ferroelectric LiNbO3: theory against experiment

C66. Experiment gives 72.8 GPa (single crystal), 75 GPa (single crystal, from (c11-c12)/2) and 71.67 GPa (single crystal, constant electric field, Brillouin scattering). Calculations give 70.6 GPa with vdW-DF-cx, 72.3 GPa with r²SCAN, 75.5 GPa with LDA, 62.2 GPa with GGA-PBE, 68.9 GPa with GGA-PBEsol, 72.2 GPa with HSE, 74.6 GPa with r2SCANh, 67.1 GPa with rVV10, 54.7 GPa with RPBE, 72.8 GPa with PBE0, 66.7 GPa with AM05, 67.7 GPa with PBE+D3, 68.1 GPa with revPBE+D3 and 62.1 GPa with vdW-DF2.

Heat capacity at 300 K. Experiment gives 93 J/(mol K) (heat capacity, single crystal, 298 K, congruent composition, Li/Nb = 0.944), 96 J/(mol K) (heat capacity, single crystal, 298 K, near-stoichiometric composition), 94.5 J/(mol K) (heat capacity, 300 K) and 88.5 J/(mol K) (heat capacity, trigonal, 298 K). Calculations give 96.6 J/(K mol LiNbO3) with GGA-PBEsol, 96.5 J/(K mol LiNbO3) with r²SCAN, 96 J/(K mol LiNbO3) with r2SCAN+rVV10, quasi-harmonic to first order, at constant pressure, with the electrons' part, if any, 97.05 J/(K mol LiNbO3) with PET-OMAD-S (machine-learned potential) and 96.5 J/(K mol LiNbO3) with r2SCAN, quasi-harmonic to first order, at constant pressure, with the electrons' part, if any.

Thermal expansion at 300 K. Experiment gives 11.1 10⁻⁶/K (polycrystal, 293 K) and 10 10⁻⁶/K (273 to 673 K, mean linear coefficient). Calculations give 11.02 10⁻⁶/K with PET-OMAD-S (machine-learned potential), 13 10⁻⁶/K with r2SCAN, quasi-harmonic to first order, 11.9 10⁻⁶/K with r2SCAN+rVV10, quasi-harmonic to first order, 11.97 10⁻⁶/K with GGA-PBEsol, 13.4 10⁻⁶/K with r²SCAN and 12.6 10⁻⁶/K with r2SCAN+rVV10.

Transverse speed of sound. In the lab it is 3.57 km/s and 3600 m/s, or 3.6 km/s (single crystal, quasi-shear wave, about 5 deg from Z axis in Y-Z plane). Calculations give 3.825 km/s with PET-OMAD-S (machine-learned potential), 3.333 km/s with vdW-DF, 3.522 km/s with GGA-PBE, 3.704 km/s with AM05, 3.8 km/s with r²SCAN, 3.325 km/s with SevenNet-0+D3(BJ) (machine-learned potential), 3.131 km/s with MACE-MPA-0 (machine-learned potential), 3.996 km/s with LDA, 3.667 km/s with PET-MAD-S 1.6 (machine-learned potential), 3.056 km/s with PW91, 3.624 km/s with vdW-DF-cx, 3.131 km/s with CHGNet 0.3.0 (machine-learned potential), 3.515 km/s with PET-OMat-S (machine-learned potential) and 3.789 km/s with GGA-PBEsol.

Formation energy. Experiment gives -1338 kJ/mol, or -2.774 eV/atom (formation enthalpy). Calculations give -2.658 eV/atom with HSE, -2.652 eV/atom with GGA-PBEsol, -2.776 eV/atom with WC, -2.834 eV/atom with r2SCAN+rVV10, -2.514 eV/atom with SevenNet-l3i5+D3(BJ) (machine-learned potential), -2.444 eV/atom with RPBE, -2.595 eV/atom with GGA-PBE, -2.838 eV/atom with r2SCAN+D4, -2.797 eV/atom with r²SCAN, -2.917 eV/atom with LDA, -2.679 eV/atom with PBE0, -2.738 eV/atom with optB86b-vdW, -2.81 eV/atom with r2SCANh and -2.669 eV/atom with vdW-DF-cx.

Lattice constant a. In the lab it is 5.15 Å (single crystal, congruent composition, Li/Nb = 0.944), 5.148 Å (powder XRD), 5.148 Å (trigonal, single crystal) and 5.153 Å (rhombohedral ferroelectric, hexagonal setting, powder X-ray diffraction). Calculations give 5.137 Å with r²SCAN, 5.132 Å with PBE0, 5.066 Å with HSE06+D3, 5.132 Å with HSE, 5.149 Å with rev-vdW-DF2, 5.188 Å with BEEF-vdW, 5.072 Å with LDA, 5.146 Å with optB86b-vdW, 5.236 Å with vdW-DF2, 5.147 Å with vdW-DF-cx, 5.133 Å with GGA-PBEsol, 5.252 Å with RPBE, 5.186 Å with GGA-PBE and 5.173 Å with B3LYP.

C13. Measurements give 75 GPa (trigonal, single crystal, 293 K, ultrasonic), 72 GPa and 75.2 GPa (single crystal, constant electric field). Calculations give 58.82 GPa with GGA-PBE, 68 GPa with revPBE+D3, 68.8 GPa with PET-OMAD-S (machine-learned potential), 59.14 GPa with MACE-MPA-0+D3(BJ) (machine-learned potential), 61.8 GPa with B3LYP, 73.1 GPa with r2SCAN+D3, 80.3 GPa with LDA, 68.75 GPa with r²SCAN, 71.52 GPa with GGA-PBEsol, 50.8 GPa with MACE-MPA-0 (machine-learned potential), 70.6 GPa with vdW-DF3-opt2, 53.7 GPa with BLYP, 66 GPa with HSE and 66.4 GPa with PBE0.

Debye temperature. Measurements give 572.2 K (298 K, from elastic constants, Hill average from single-crystal elastic constants, ultrasonic pulse). Calculations give 523.2 K with PET-OMat-S (machine-learned potential), 570.5 K with WC, 500.3 K with SevenNet-0+D3(BJ) (machine-learned potential), 458.9 K with PW91, 572.4 K with GGA-PBEsol, 573 K with r²SCAN, 465.8 K with MACE-MPA-0 (machine-learned potential), 493.8 K with vdW-DF, 553.5 K with PET-MAD-S 1.6 (machine-learned potential), 526.8 K with GGA-PBE, 506.7 K with MACE-MPA-0+D3(BJ) (machine-learned potential), 465.8 K with CHGNet 0.3.0 (machine-learned potential), 608.2 K with LDA and 576.6 K with PET-OMAD-S (machine-learned potential).

C11. Experiment gives 203 GPa (single crystal, constant field), 200 GPa (trigonal, single crystal, 298 K, adiabatic), 202 GPa (single crystal, 298 K) and 199.2 GPa (296 K, ultrasonic velocities). Calculations give 195 GPa with B3LYP, 186 GPa with vdW-DF2, 202.2 GPa with GGA-PBEsol, 203 GPa with revPBE+D3, 215 GPa with r2SCAN+rVV10, 219 GPa with LDA, 171.4 GPa with SevenNet-0+D3(BJ) (machine-learned potential), 206.8 GPa with r²SCAN, 207 GPa with PBE0, 205 GPa with HSE, 188 GPa with AM05, 182.7 GPa with GGA-PBE, 202 GPa with PBE+D3 and 199.9 GPa with PET-OMAD-S (machine-learned potential).

Longitudinal speed of sound. Measurements give 6.57 km/s (acoustic velocity for backward Brillouin scattering). Calculations give 6.534 km/s with vdW-DF-cx, 6.291 km/s with GGA-PBE, 6.415 km/s with AM05, 6.342 km/s with PET-OMat-S (machine-learned potential), 6.664 km/s with r²SCAN, 6.636 km/s with GGA-PBEsol, 6.14 km/s with vdW-DF, 5.877 km/s with MACE-MPA-0 (machine-learned potential), 5.927 km/s with PW91, 6.566 km/s with PET-OMAD-S (machine-learned potential), 6.915 km/s with LDA, 6.638 km/s with WC, 6.157 km/s with MACE-MPA-0+D3(BJ) (machine-learned potential) and 6.412 km/s with PET-MAD-S 1.6 (machine-learned potential).